[r2SCAN] RhNi4Mo in C2/m, monoclinic: electrons per atom (filled shells, Mo 4d) = 5.3, band centre from the Fermi level (filled shells, Mo 4d) = -3.41 eV, electrons per atom (filled shells, Ni 3d) = 8.8, band centre from the Fermi level (filled shells, Ni 3d) = -2.18 eV, electrons per atom (filled shells, Rh 4d) = 8.3, band centre from the Fermi level (filled shells, Rh 4d) = -3.46 eV
[r2SCAN] FeRh3Sb8 in P2/m: electrons per atom (filled shells, Sb 5p) = 3.2, band centre from the Fermi level (filled shells, Sb 5p) = -3.23 eV
[r2SCAN] In2SiO5 in Pnnm, orthorhombic, for T = 300 K: lattice thermal conductivity within one 100 nm grain (a) = 2.9 W/(m K), lattice thermal conductivity within one 100 nm grain (b) = 4.2 W/(m K), lattice thermal conductivity within one 100 nm grain (c) = 4.3 W/(m K)
[r2SCAN] MoNaCl6 in R-3, rhombohedral: lowest optical phonon at the zone centre (negative if imaginary) = -363.4 cm⁻¹
[r2SCAN with HSE06 band edges] PtSi on top of Si(110), with O segregated at the interface (remark: this method failed its lab check): electron barrier = 0.70 eV, hole barrier = 0.42 eV
[r2SCAN+SOC] Sn2Pt2Rh in P-3m1, trigonal: density of states within about 0.2 eV of the Fermi level = 0.536 states/eV per atom
[r2SCAN+rVV10] Mo6CuSe6 in C2/m, monoclinic: mean Bader basin volume (Cu) = 13.6 Å³, mean Bader basin volume (Mo) = 14.5 Å³, mean Bader basin volume (Se) = 28.7 Å³
[r2SCAN+rVV10] CuAg2Br4 in I-42m, tetragonal: energy of formation = -0.38 eV per atom
[r2SCAN, against HSE06's band edges] GeO in P212121, interstitial H: defect's donor level, below the conduction-band bottom = 0.59 eV, defect's deepest level, from the nearer band edge = 0.59 eV, defect's acceptor level, above the valence-band top = 1.05 eV, formation energy of interstitial H⁺ at the valence-band top = 0.70 eV
[r2SCAN+rVV10] orthorhombic SrRuO3(010) on a cubic ScPt3(100) substrate: work of separation = 4.15 J/m², shortest distance across = 2.01 Å, contact potential = 0.200 eV
[r2SCAN+rVV10] Rh3InTe2S3 in Pca21, orthorhombic: density = 7.70 g/cm³, cohesive energy = 4.36 eV/atom, states at Fermi level = 0.036 per eV per atom
[WC] Ru2WSi in P4/mmm, tetragonal: calculated band gap = 0.00 eV
[HSE06+SOC] RuSbP in Pmn21, orthorhombic: undoped conductivity over relaxation time (c, 300 K) = 1.2e-05 ×10¹⁸ per Ω m s, undoped conductivity over relaxation time (c, 600 K) = 0.015 ×10¹⁸ per Ω m s, undoped conductivity over relaxation time (c, 900 K) = 0.20 ×10¹⁸ per Ω m s
[HSE06] ordered Hf0.25Ti0.75SnO3 in I4mm, tetragonal: net moment = 0.00 μB per atom
[r2SCAN shifted to the HSE06 gap] IrPdLiF6 in P-31c, trigonal: refractive index at 589 nm (across c) = 2.40, refractive index at 589 nm (along c) = 2.51
[r2SCAN+rVV10] Y6Sb5S in C2/m, monoclinic: elastic constant (C46) = 19.3 GPa
[r2SCAN] Rb4H4TeS3 in Cm, monoclinic: lowest optical phonon at the zone centre (negative if imaginary) = 31.63 cm⁻¹
[r2SCAN] Ba2GaSbO6 in Fm-3m: rms displacement along one axis at 298 K (Ba) = 0.067 Å, rms displacement along one axis at 298 K (Ga) = 0.064 Å, rms displacement along one axis at 298 K (Sb) = 0.050 Å, rms displacement along one axis at 298 K (O) = 0.079 Å
[PBEsol] YSi2TaS8 in I-4m2, tetragonal: elastic Debye temperature = 374.0 K
[SCAN] Y2Sb in P4/nmm, tetragonal (remark: doubtful: it includes the strain energy of another functional's geometry): energy of formation = -0.93 eV per atom
[r2SCAN] RePbO4Cl in Pmn21, orthorhombic: volume = 17.4 Å³ per atom [lab value: volume 17.10 Å³/atom (173 K, diffraction)]
[r2SCAN+rVV10] amorphous Si82Al18 oxynitride with 67% N (remark: a learned potential made the glass): density = 2.957 g/cm³, Young's modulus = 211.073 GPa, mean coordination of the cations = 4.065, mean bond length = 1.742 Å, formation energy = -1.672 eV/atom
[revTPSS] Dy2O3 in Ia-3: volume = 14.9 Å³ per atom [lab value: volume 15.01 Å³/atom (diffraction)]
[r2SCAN+rVV10] AlGaMnSe4 in I-4, tetragonal: mean Bader charge (Mn) = 1.13 e, mean Bader charge (Ga) = 1.08 e, mean Bader charge (Al) = 2.22 e, mean Bader charge (Se) = -1.11 e
[PBEsol] CdO in Fm-3m, Te substituting for Cd, 12.5% Te: density of states within about 0.4 eV of the Fermi level = 0.120 states/eV per atom
[HSE06] Sc2RuAgC in P4/mmm, Au substituting for Ru, 1 in 6: substitution energy = 0.69 eV
[r2SCAN+U] CrSrSi4O10 in P4/ncc, tetragonal: nearest neighbours (Si–O) = 1.59 Å, nearest neighbours (Cr–O) = 1.99 Å, nearest neighbours (Sr–O) = 2.52 Å
[r2SCAN+rVV10] cubic TaN(100) on a fluorite-type PtIn2(110) substrate: work of separation = 1.62 J/m², shortest distance across = 2.70 Å, contact potential = -1.42 eV
[r2SCAN] CaReO4Cl·2H2O in Cmcm, orthorhombic (remark: has imaginary modes): static permittivity = 6.2
[HSE06+SOC] AgLa5S8 in I-4, tetragonal, electron carriers: Seebeck coefficient at 300 K (doping 1e+18 per cm³) = -458 μV/K, Seebeck coefficient at 300 K (doping 1e+19 per cm³) = -264 μV/K, Seebeck coefficient at 300 K (doping 1e+20 per cm³) = -100 μV/K, Seebeck coefficient at 300 K (doping 1e+21 per cm³) = -38 μV/K
[r2SCAN] Co3Cr4Sc2C3 in C2/c, monoclinic: site moments (Sc) = -0.11 μB
[PET-MAD-S 1.6 (machine-learned potential)] VNb8 in I4/mmm, tetragonal, -0.8% uniaxial deformation along [001]: volume = 17.7 Å³ per atom